{"formula": "NaLi2AcBi2", "sg": "P-3m1", "case": "on the lattice of NaLi2AcSb2", "xc": "GGA-PBEsol", "C33 [GPa]": 78.41, "C44 [GPa]": 36.03, "Voigt-Reuss-Hill Poisson ratio ν_VRH": 0.213, "longitudinal wave velocity of the polycrystalline aggregate [km s⁻¹]": 3.429, "transverse acoustic velocity v_T in polycrystalline form [km s⁻¹]": 2.070, "Debye temperature (elastic) [K]": 232.5}
{"formula": "perovskite potassium trifluorozincate", "sg": "Pm-3m", "xc": "optB88-vdW", "C33 [GPa]": 134, "C44 [GPa]": 33.9, "C66 [GPa]": 33.9, "experimental value": "C44 38.1 GPa"}
{"formula": "copper vanadium sulfide (Cu2VS4)", "sg": "P-42m", "xc": "rVV10", "C33 [GPa]": 29.14, "C44 [GPa]": 3.17, "Voigt-Reuss-Hill Poisson ratio ν_VRH": 0.327}
{"formula": "Y2CN2O2", "sg": "P6_3/mmc", "xc": "GGA-PBEsol", "C33 [GPa]": 245.4, "C44 [GPa]": 9.91, "Voigt-Reuss-Hill Poisson ratio ν_VRH": 0.397}
{"formula": "TaMoSSe3", "sg": "P3m1", "xc": "HSE06+D3(BJ)", "C33 [GPa]": 86.26, "C44 [GPa]": 20.14, "Voigt-Reuss-Hill Poisson ratio ν_VRH": 0.234}
{"formula": "marcasite-type iron diselenide", "sg": "Pnnm", "xc": "GGA-PBE", "C33 [GPa]": 233, "C44 [GPa]": 70.3, "C66 [GPa]": 112}
{"formula": "cadmium bismuth lead oxide (CdBi2PbO6)", "sg": "R3", "xc": "GGA-PBEsol", "C33 [GPa]": 92.49, "C44 [GPa]": 27.06, "Voigt-Reuss-Hill Poisson ratio ν_VRH": 0.372, "longitudinal wave velocity of the polycrystalline aggregate [km s⁻¹]": 3.618, "transverse acoustic velocity v_T in polycrystalline form [km s⁻¹]": 1.633, "Debye temperature (elastic) [K]": 221.8}
{"formula": "YLuZr6Cu4", "sg": "I4mm", "xc": "GGA-PBEsol", "C33 [GPa]": 140.9, "C44 [GPa]": 58.21, "Voigt-Reuss-Hill Poisson ratio ν_VRH": 0.308, "longitudinal wave velocity of the polycrystalline aggregate [km s⁻¹]": 4.575, "transverse acoustic velocity v_T in polycrystalline form [km s⁻¹]": 2.408, "Debye temperature (elastic) [K]": 297.9}
{"formula": "manganese tetraboride", "sg": "P2_1/c", "xc": "LAK", "C33 [GPa]": 535, "C44 [GPa]": 257, "C66 [GPa]": 244}
{"formula": "Ta7Pt6", "sg": "R-3m", "xc": "r²SCAN", "C33 [GPa]": 473.8, "C44 [GPa]": 98.90, "Voigt-Reuss-Hill Poisson ratio ν_VRH": 0.283, "longitudinal wave velocity of the polycrystalline aggregate [km s⁻¹]": 4.898, "transverse acoustic velocity v_T in polycrystalline form [km s⁻¹]": 2.695, "Debye temperature (elastic) [K]": 349.6}
{"formula": "Pd2CuSn4 intermetallic", "sg": "R-3m", "xc": "HSE", "C33 [GPa]": 143.2, "C44 [GPa]": 42.76, "Voigt-Reuss-Hill Poisson ratio ν_VRH": 0.328, "longitudinal wave velocity of the polycrystalline aggregate [km s⁻¹]": 3.964, "transverse acoustic velocity v_T in polycrystalline form [km s⁻¹]": 2.005, "Debye temperature (elastic) [K]": 243.3}
{"formula": "skutterudite CeFe4P12", "xc": "revPBE", "C33 [GPa]": 337, "C44 [GPa]": 124, "C66 [GPa]": 124}